| Formula | Symmetry | Theory | Remark | E_f [eV per atom] | measured |
|---|---|---|---|---|---|
| CuAg₅ | P4/mmm | AM05 | - | 0.04 | - |
| Co₂LiCs₃Br₈ | P3̄m1 | r2SCAN+U+rVV10 | - | -1.43 | - |
| lanthanum nickel dicarbide | Amm2 | rev-vdW-DF2 | - | -0.32 | - |
| Al₃In₃As₄Sb₂ | Cm | r2SCAN | - | -0.37 | - |
| K₃RbF₄ | Cmmm | r2SCAN | - | -2.91 | - |
| L21 FeCo₂Si | - | PET-OMat-S (machine-learned potential) | - | -0.37 | formation enthalpy -154 kJ/mol (powder, 298 K, high-temperature direct synthesis calorimetry) |
| yellow-phase caesium tin iodide | Pnma | MS2 | - | -1.00 | - |
| gallium bismide | P4/nmm | r2SCAN+rVV10 | - | 0.07 | - |
| thallium arsenic selenide | R3m | r2SCAN0 | - | -0.42 | - |
| Sc₃PS₂ | P3̄m1 | r2SCAN | - | -2.01 | - |
| PdRuSi₄ | R3̄m | r2SCAN | - | -0.25 | - |
| rock-salt ZrN | Fm-3m | BEEF-vdW, with its ensemble's spread | - | -1.66 | formation enthalpy -365.3 kJ/mol (298.15 K) |
| luberoite (Pt₅Se₄) | - | PBE+D3 | - | -0.29 | formation enthalpy -58 kcal/mol (298 K) |
| rock salt titanium(IV) carbide | Fm3̄m | revPBE+D3 | - | -0.93 | formation enthalpy -179.6 kJ/mol, or -0.9307 eV/atom (B1, 298 K) |
| Zr₂Lu₂O₇ | C2/m | r2SCAN | - | -3.68 | - |
| KRb₄H₅ | R3̄m | SevenNet-0 (machine-learned potential) | - | -0.20 | - |
| PtY₂Si₂ | C2/m | r2SCAN | - | -1.12 | - |
| NiTiGe half-Heusler | - | r2SCAN | - | -0.75 | - |
| Ca₄Zn₂As₂BiSb | Cm | mBEEF | doubtful: it includes the strain energy of another functional's geometry | -0.91 | - |
| GaV₄S₈ | F4̄3m | WC | doubtful: it includes the strain energy of another functional's geometry | -1.00 | - |
| Mn₂C | I4/mcm | MACE-MPA-0 (machine-learned potential) | - | 0.00 | - |
| C₁₆H₂₂Br₆F₂As₂Sn | P1̄ | PET-MAD-S 1.6+D3(BJ) (machine-learned potential) | - | -0.28 | - |
| Ga₅Ir₂ | C2/c | r2SCAN | - | -0.43 | - |
| CaGeF₆ | Fm3̄m | SevenNet-0 (machine-learned potential) | - | -3.02 | - |
| Mo₆MgTe₆ | C2/m | r2SCAN+rVV10 | - | -0.36 | - |
| UN | Fm-3m | r2SCAN+D3 | - | -1.52 | formation enthalpy -70.7 kcal/mol (NaCl type, 298 K) |
| Pu₂UK₃S₆ | C2/m | r2SCAN+rVV10 | - | -1.92 | - |
| CaLiAs | P4/nmm | r2SCAN | - | -0.87 | - |
| CdHg3S4 | P-43m | PBEsol+D3(BJ) | doubtful: it includes the strain energy of another functional's geometry | -0.41 | - |
| Ca₅Si₃F | I4/mcm | r2SCAN | - | -1.18 | - |
| warwickite MgGaO₄B | - | r2SCAN | - | -2.58 | - |
| Rb2Fe(SO4)2·6H2O | P21/c | r2SCAN+U | - | -1.45 | - |